Calculations on VCr2 (space group Fd-3m) with r²SCAN yield a lattice parameter a of 6.665 Å, a mass density of 6.952 g/cm3 and an average nearest-neighbor distance of 2.492 Å.
With r²SCAN, we obtain for Ag9Cu (space group C2/m) (at 4 GPa) a lattice parameter a of 20.04 Å, a lattice parameter b of 2.836 Å, a lattice parameter c of 5.765 Å, a mass density of 10.60 g/cm3, an average nearest-neighbor distance of 2.786 Å and a d_min(Cu–first shell) of 2.742 Å.
Calculations on SnPb4Se3Te2 (space group R3m) with HSE yield a lattice parameter a of 4.435 Å, a lattice parameter c of 54.60 Å, a mass density of 7.711 g/cm3 and an average nearest-neighbor distance of 3.080 Å.
Calculations on Pd4Se (space group P-42_1c) (+3.6% uniaxial strain along [001]) with r²SCAN yield a lattice parameter a of 5.197 Å, a lattice parameter c of 5.895 Å, a mass density of 10.53 g/cm3, an average nearest-neighbor distance of 2.454 Å, a d_min(Se–first shell) of 2.454 Å and a largest Se–ligand distance in the first coordination shell of 2.543 Å. In the lab, unstrained Pd4Se (P-421c) shows a = 5.23, c = 5.643 Å and a density of 10.74 g/cm³ (pycnometry).
With r²SCAN, we obtain for Zr2BiSb (space group R3m) (-1.5% uniaxial strain along [0001]) a lattice parameter a of 4.114 Å, a lattice parameter c of 21.08 Å, a mass density of 8.275 g/cm3, an average nearest-neighbor distance of 2.905 Å, a d_min(Zr–first shell) of 2.854 Å and a largest Zr–ligand distance in the first coordination shell of 3.060 Å.
With r²SCAN, we obtain for silver on the platinum site in NiPt2Fe2Mn (space group P2/m) (1 in 16) a lattice parameter a of 2.807 Å, a lattice parameter b of 2.807 Å, a lattice parameter c of 10.20 Å, a ⟨dNN⟩ (dopant site, 12-fold coordination) of 2.752 Å and an atomic volume change ΔΩ/Ω0 of 0.370 %.
Calculations on PtS2 (space group P6_3mc) with r2SCAN+D3(BJ) yield a lattice parameter a of 3.537 Å, a lattice parameter c of 10.60 Å, a mass density of 7.494 g/cm3, an average nearest-neighbor distance of 2.385 Å, a d_min(S–first shell) of 2.384 Å and a largest S–ligand distance in the first coordination shell of 2.387 Å. Measurements on PtS2 (P-3m1) find a density of 7.66 g/cm³ (298 K).
Calculations on monoclinic Cu2SiS3 with HSE yield a lattice parameter a of 6.350 Å, a lattice parameter b of 11.23 Å, a lattice parameter c of 6.300 Å, a mass density of 3.904 g/cm3, an average nearest-neighbor distance of 2.178 Å and a lattice angle β of the conventional cell of 107.8 degrees. Measurements on Cu2SiS3 (Cc) find a = 6.332, c = 6.273 Å (single crystal, single-crystal X-ray diffraction, on the paper's own axes) and a density of 3.63 g/cm³ (low-temperature).
Calculations on Ni4Pt3Co (space group Imm2) (+2% biaxial strain in the (100) plane) with GGA-PBEsol yield a lattice parameter a of 3.496 Å, a lattice parameter b of 3.783 Å, a lattice parameter c of 15.07 Å, a mass density of 14.65 g/cm3, an average nearest-neighbor distance of 2.520 Å and a d_min(Pt–first shell) of 2.534 Å.
Calculations on GaSm4SbS9 (space group Aea2) with RPBE yield a lattice parameter a of 13.871 Å, a lattice parameter b of 14.314 Å and a lattice parameter c of 14.665 Å. Experiment gives it a = 13.64, b = 13.983, c = 14.166 Å (293 K, diffraction, on the paper's own axes).
Calculations on strontium on the yttrium site in AlB2-type YB2 (1 in 8) with r²SCAN yield a lattice parameter a of 3.312 Å, a lattice parameter c of 3.916 Å, a ⟨dNN⟩ (dopant site, 12-fold coordination) of 2.793 Å and an atomic volume change ΔΩ/Ω0 of 2.118 %.
With r²SCAN, we obtain for Si2CSn (space group Pmm2) (at 1.5 GPa) (remark: doubtful) a lattice parameter a of 4.038 Å, a lattice parameter c of 7.343 Å, a d_min(C–first shell) of 1.932 Å and a relative volume change of -3.501 %.
Calculations on InCu4Ca (space group F-43m) with r²SCAN yield a lattice parameter a of 7.196 Å, a mass density of 7.291 g/cm3, an average nearest-neighbor distance of 2.681 Å, a d_min(In–first shell) of 2.982 Å and a largest In–ligand distance in the first coordination shell of 3.116 Å.
With GGA-PBE, we obtain for zinc-blende InP (space group F-43m) a lattice parameter a of 5.957 Å. In the lab, InP (F-43m) shows a = 5.86 Å (cubic).
Calculations on SnYMg2N (space group P4/mmm) with GGA-PBEsol yield a lattice parameter a of 4.391 Å, a lattice parameter c of 4.714 Å, a mass density of 4.937 g/cm3 and an average nearest-neighbor distance of 2.410 Å.
Calculations on BiMnCa2O6 (space group C2/m) (-1.6% uniaxial strain along [010]) with r²SCAN yield a lattice parameter a of 9.561 Å, a lattice parameter b of 5.505 Å, a lattice parameter c of 5.660 Å, a mass density of 5.916 g/cm3, an average nearest-neighbor distance of 2.030 Å and a d_min(O–first shell) of 1.902 Å.